Computed values

Calculations on gamma-titanium monoaluminide (1 + 1 superlattice) with AM05 yield a mean atomic volume of 15.8 Å^3/atom.
With hybrid DFT (HSE06), we obtain for SrCdSn2O6 (R3) a mean atomic volume of 13.8 Å^3/atom.
Experimentally, Ta2O5 (Pmmm) has a volume of 12.73 Å³/atom (diffraction). Calculations on Ta2O5 (I4/mmm) with DFT (r2SCAN) yield a mean atomic volume of 14.2 Å^3/atom.
Experimentally, Fe2O3 (R-3c) has a volume of 10.06 Å³/atom (diffraction). Calculations on Fe2O3 (Pbca) with r²SCAN+U yield a mean atomic volume of 10.0 Å^3/atom.
With DFT (r2SCAN), we obtain for Sc2FeRu5B2 (P4/mbm) a mean atomic volume of 12.9 Å^3/atom.
With PET-OMat-S (machine-learned potential), we obtain for Hf2NbCN2 (P3m1) a mean atomic volume of 11.7 Å^3/atom.
Calculations on Ba3Ti2Os2O12 (Pn-3m) with DFT (r2SCAN) yield a mean atomic volume of 13.0 Å^3/atom.
Calculations on V2Mo5S13 (R3) with DFT (LDA) yield a mean atomic volume of 16.4 Å^3/atom.
When BaZn2As2 (Pnma) is measured, the volume is 23.19 Å³/atom (diffraction). Calculations on alpha-BaZn2As2 (Pnma) with DFT-PBE yield a mean atomic volume of 23.7 Å^3/atom.
Calculations on rock-salt SnAs (Fm-3m) with DFT-PBE yield a mean atomic volume of 24.9 Å^3/atom.
With DFT-PBEsol, we obtain for RbW3 (Fm-3m) a mean atomic volume of 17.8 Å^3/atom.
With DFT-PBEsol, we obtain for Cu6Sb (P4/mmm) a mean atomic volume of 13.7 Å^3/atom.